Computed values

C16H13Br2NO (P21/m) by r²SCAN+rVV10 => average Bader volume per C atom 9.7 Å^3, average Bader volume per H atom 6.1 Å^3, average Bader volume per O atom 16.7 Å^3, average Bader volume per N atom 14.0 Å^3, average Bader volume per Br atom 36.5 Å^3
NiMoO4 (Cmcm) by HSE => magnitude of the largest Ni magnetic moment within atomic spheres 1.72 Bohr magnetons [experiment: NiMoO4 (C2/m): ordered moment 1.62 μB (for Ni, 1.5 K, neutron powder diffraction)]
C10H8ClNO (P-1) by HSE => calculated band gap Eg 3.88 eV
Er5S7 (C2/m) by r²SCAN => elastic tensor component C11 141 GPa, elastic tensor component C12 57.6 GPa, elastic tensor component C13 61.7 GPa, elastic tensor component C22 168 GPa, elastic tensor component C23 47.1 GPa, elastic tensor component C33 144 GPa
amorphous Si0.7Mg0.3O1.7 on GaN by dielectric-dependent PBE0 (remark: a learned potential made the glass) => calculated gate dielectric bandgap 8.444 eV
Cs3Ce2ScS6 (C2/m) by r²SCAN+rVV10 => enthalpy of formation -2.07 eV atom⁻¹
SrSc2(SeO3)4 (P-1) by r²SCAN => elastic tensor component C45 4.0 GPa, elastic tensor component C46 -4.9 GPa, elastic tensor component C56 10.4 GPa
C4H12Pb (Pnma) by HSE06+D3(BJ) => calculated band gap Eg 5.32 eV
Fr3Co2F7 (I4/mmm) by r²SCAN+U => 3d orbital population per Co atom (occupied states) 7.1, centroid of the occupied Co 3d PDOS (E_VBM = 0) -2.22 eV, 2p orbital population per F atom (occupied states) 5.8, centroid of the occupied F 2p PDOS (E_VBM = 0) -2.83 eV
MnSn2S4 (Cmmm) by r²SCAN => calculated band gap with SOC 0.00 eV
ScInTe2(0001) surface (R-3m) by r²SCAN => surface energy per unit area 0.14 J m-2
HfF4 (P42/m) by r²SCAN => bulk-to-shear modulus ratio 1.79, longitudinal speed of sound 5.29 km s⁻¹, shear wave velocity 2.99 km s⁻¹, average sound velocity 3.33 km s⁻¹, Debye temperature θD 435 K, κL,min 1.2 W/(m·K)
Fm-3m Li2O(111) on Pnma SrZnO2(001) by r²SCAN+rVV10 with HSE06 band edges => VBM of Li2O relative to SrZnO2 0.0789 eV, CBM of Li2O relative to SrZnO2 2.89 eV
Au2AgCu2Sn2 (C2/m), on the lattice of Au2AgCu2Ga2 by BEEF-vdW => density of states N(E) averaged over approximately EF ± 0.2 eV 0.256 states/eV per atom
Mg2CdTe3 (I4/mmm) by MS-PBEl (remark: doubtful: it includes the strain energy of another functional's geometry) => enthalpy of formation -0.65 eV atom⁻¹
Ca4CrN4 (Pnma) by HSE => cutoff MFP giving half of the total lattice thermal conductivity at 300 K by the BTE with the HSE06 hybrid functional 48.2 nm, isotopically pure mean κL at 300 K (HSE06, BTE) 3.59 W/(m·K), proportion of heat-carrying phonon scattering due to 4-phonon interactions at 300 K (Peierls-Boltzmann equation, HSE06 hybrid functional) 11.2 %
Hf2AlSi2(110) surface (Immm), outermost layer half a layer of Al, subsurface Si by r²SCAN => isotropic surface stress f (tensile positive) 1.9 N/m
antiperovskite Sr3SbN (Pm-3m) by HSE => calculated Eg^dir 0.95 eV, calculated band gap with SOC 0.86 eV, calculated lowest direct energy gap with spin–orbit effects 0.86 eV [experiment: band gap 1.15 eV (powder, diffuse reflectance), optical gap 1.15 eV (at an unstated temperature, by diffuse reflectance, on a powder)]
Co3Al4 (I4/mmm) by GGA-PBEsol => cell volume per atom 12.3 Å^3/atom
WO3 (Pnma) by a learned potential, harmonic, on a structure that the potential relaxed and DFT didn't => minimum optical mode frequency at Γ from a machine-learning force field (MLFF, imaginary modes negative) -26 1/cm, highest Γ-point phonon frequency without LO-TO splitting (machine-learning potential) 1085 1/cm, minimum phonon frequency over cell-doubling q-points with a machine-learned interatomic potential (negative values denote imaginary frequencies) -26 1/cm, most negative phonon frequency (MLIP, 0 if no imaginary modes) -26 1/cm, highest phonon frequency from a machine-learned interatomic potential 1085 1/cm
In2TiAlSb2P2 (P1) by PET-OMat-S (machine-learned potential) => lowest zone-centre optic mode frequency (negative when imaginary) 51.33 1/cm
Al5As2Sb3 (I-4m2), +1% biaxial strain in the (001) plane by r²SCAN => cell volume per atom 27.0 Å^3/atom
BaTeSe3 (Pnma), (011) surface, ending in Se over Ba by r²SCAN+rVV10 => isotropic surface stress f (tensile positive) 0.0 N/m
P-3m1 SnS2(0001) on P63/mmc GaSe(0001) by r²SCAN+rVV10 with HSE06 band edges => VBM of SnS2 relative to GaSe -1.77 eV, CBM of SnS2 relative to GaSe -1.28 eV
SrPtSi (P213), (111) surface, ending in Pt over 3 Si and, on the other side, ending in Sr over Si by r²SCAN => average surface energy of the two slab faces 1.25 J m-2, isotropic part of the mean tensile surface stress 0.1 N/m
VNi5Pd2 (Pbam) by r²SCAN + spin-orbit coupling => spin part of the magnetisation 0.22 T
InCr2S4 (Fd-3m) by r²SCAN => absorptive part of the interband relative permittivity at 3 eV 3.6, absorptive part of the interband relative permittivity at 5 eV 7.4
MgHg2STe2 (Cm) by PET-OMAD-S (machine-learned potential) => B0 42 GPa
CaYSc2S4 (P2/m) by r²SCAN => R(450 nm) 6 %, R(550 nm) 45 %, R(633 nm) 67 %, R(650 nm) 70 %
cubic perovskite SrSiO3, face: (1 0 0) by a search for surface states (r²SCAN) => calculated energy by which filled surface states extend into the bandgap 1.24 eV
CoGeTeO6 (P-31c) by r²SCAN+U => E above hull 16 meV per atom, mass per unit volume 6.08 g/cc, E_form (SOC) -1.454 eV atom⁻¹
Hg3Al3Sb3SO2 (Cm) by HSEsol => calculated band gap Eg 0.94 eV